With DFT-r2SCAN, we obtain for VRu7 (P-6m2) a mean atomic volume of 13.4 Å³ per atom.
With DFT-r2SCAN, we obtain for chalcopyrite CdSiP2 a mean atomic volume of 21.2 Å³ per atom.
With DFT-PBEsol, we obtain for Ti3VFe4 (P4/mmm, #123) a mean atomic volume of 12.2 Å³ per atom.
With DFT-r2SCAN, we obtain for Y3IrAl3SnGe (P-6, #174) a mean atomic volume of 20.7 Å³ per atom.
With DFT-r2SCAN, we obtain for NbSe2 (I41/a, #88) a mean atomic volume of 23.7 Å³ per atom. As measured, NbSe2 (P-6m2) has a volume of 21.56 Å³/atom (diffraction).
Calculations on chalcopyrite BeSiN2 (I-42d, #122) with DFT-r2SCAN yield a mean atomic volume of 8.3 Å³ per atom. When BeSiN2 (Pna21) is measured, the volume is 8.36 Å³/atom (diffraction).
With DFT-r2SCAN, we obtain for Na3Li3MgCl8 (R-3m) a mean atomic volume of 20.5 Å³ per atom.
Calculations on Ti4MnRh (P4/mmm, #123) with DFT-r2SCAN yield a mean atomic volume of 15.0 Å³ per atom.
Calculations on CsRbPtH4 (I-4m2, #119) (uniaxial [100] strain of +2%) with DFT-r2SCAN yield a mean atomic volume of 22.8 Å³ per atom.
Calculations on La12Y3Sc (P4/mmm, #123) with DFT-r2SCAN yield a mean atomic volume of 36.9 Å³ per atom.
Calculations on CaCd2NpO6 (R3, #146) with r²SCAN+U yield a mean atomic volume of 14.1 Å³ per atom.
With DFT-PBEsol, we obtain for InAlPSb (P3m1, #156) a mean atomic volume of 27.2 Å³ per atom.
Calculations on Zn2Hg2SSe3 (P3m1, #156) with vdW-DF3-opt1 yield a mean atomic volume of 24.9 Å³ per atom.
Calculations on W5MnIr6 (Pmm2, #25) with DFT-r2SCAN yield a mean atomic volume of 14.7 Å³ per atom.
With r²SCAN+rVV10, we obtain for Ba2ZrTe2S2 (I4/mmm, #139) a mean atomic volume of 31.4 Å³ per atom.
Calculations on AcPuO5 (Immm, #71) with DFT-r2SCAN yield a mean atomic volume of 17.9 Å³ per atom.
Calculations on Ni2Pd7Sb (C2/m, #12) with DFT-r2SCAN yield a mean atomic volume of 14.8 Å³ per atom.
With PET-MAD-S 1.6 (machine-learned potential), we obtain for Ta16Cu2Au2AlGa3 (I422, #97) (4.5 GPa) a mean atomic volume of 16.5 Å³ per atom.
Calculations on Ba2In7Ge (P-4m2) with DFT-r2SCAN yield a mean atomic volume of 29.7 Å³ per atom.
Calculations on K2PbNp3S8 (R3m) with r²SCAN+rVV10 yield a mean atomic volume of 30.6 Å³ per atom.
With rVV10, we obtain for C8H5ClP4 (P-1) a mean atomic volume of 14.0 Å³ per atom.
With DFT-r2SCAN, we obtain for Y5Co4 (C2/m, #12) a mean atomic volume of 21.9 Å³ per atom.
Calculations on TaMnAl (Cmcm, #63) with DFT-r2SCAN yield a mean atomic volume of 15.0 Å³ per atom.
Calculations on Li2TlAsI6 (R-3) (+2% uniaxial strain along [0001]) with MACE-MPA-0 (machine-learned potential) yield a mean atomic volume of 40.2 Å³ per atom.